DFT results

Bi₃O₈Re (Ia3̄, #206) / HSE06 hybrid DFT / calculated VBM–CBM gap 2.12 eV
GePb₃S₄ (Amm2, #38) / GW (G0W0 from PBE) / calculated VBM–CBM gap 1.14 eV
CuLaSi (P6₃/mmc, #194) / r2SCAN meta-GGA / calculated VBM–CBM gap 0.00 eV
GeO₈Ti₃ (Cmmm, #65) / evGW0 / calculated VBM–CBM gap 3.59 eV
F₈In₂SrTi (P2/m, #10) / r2SCAN+U+rVV10 / calculated VBM–CBM gap 1.35 eV
Y2AsSb, (11-20) film, about 8 Å thick (on the ordered crystal's own axes), with Lu for the outermost Y / HSE06 hybrid DFT / calculated VBM–CBM gap 0.33 eV
F₆TaTl (110) surface (Fm3̄m, #225), 10.0 Å thick / HISS / calculated VBM–CBM gap 6.28 eV
F₆MnNaRb₂ (I4/mmm, #139) / GW (G0W0 from r2SCAN) / calculated VBM–CBM gap 4.84 eV
AgMo2O2(PO4)(P2O7) (P21/c) / HSE06 hybrid DFT / calculated VBM–CBM gap 2.84 eV
CN₃Nb₂Ta₂ (Pm, #6) / optB88-vdW / calculated VBM–CBM gap 0.00 eV
As₄BeGe₂Zn (I4̄, #82), uniaxial strain ∥ [110]: +0.5% / r2SCAN-L / calculated VBM–CBM gap 0.78 eV
AlNi₄Ti₂Zn (P3̄m1, #164), ε = -3.6% along [11̄00], all other strain components zero / HSE06 hybrid DFT / calculated VBM–CBM gap 0.00 eV
ClMoO₄Sc (C2/m, #12) / r2SCAN meta-GGA / calculated VBM–CBM gap 3.54 eV
Ag (Fm-3m), (311) surface, 8.6 Å film / r2SCAN meta-GGA / calculated VBM–CBM gap 0.00 eV [experiment: bulk Ag (Fm-3m): band gap 0 eV (a metal, no gap)]
Ag₂CdS₃SeSi (Cm, #8) / HSE06 hybrid DFT / calculated VBM–CBM gap 1.85 eV
Tl5FeBr8 (I-4) / r2SCAN+U+rVV10 / calculated VBM–CBM gap 0.85 eV
CsGd₄Rb₃Te₈ (R3̄m, #166) / DFT (PBEsol) / calculated VBM–CBM gap 0.73 eV
Pt₂S₂Se₄Sn (C2/m, #12) / HSE06+D3(BJ) / calculated VBM–CBM gap 0.49 eV
cubic Mg₂Si, uniaxial strain ∥ [111]: +2% / HSE06 hybrid DFT / calculated VBM–CBM gap 0.51 eV [experiment: unstrained Mg2Si (Fm-3m): band gap 0.77 eV (extrapolated to 0 K)]
K₂Sb₂Se₆Sn (P3̄, #147) / HSE06 hybrid DFT / calculated VBM–CBM gap 1.23 eV
GaInN₄Sc₂ (P3m1, #156), uniaxial strain ∥ [0001]: +1.6% / DD-r2SCANH / calculated VBM–CBM gap 2.61 eV
M'-LuO₄Ta / HSE06 hybrid DFT / calculated VBM–CBM gap 5.78 eV
Ce3ThO8 (Pm-3m) / HSE06 hybrid DFT / calculated VBM–CBM gap 3.30 eV
Zn2GaMg (Pmma), -1% uniaxial strain along [001] / r2SCAN+SOC / calculated VBM–CBM gap 0.00 eV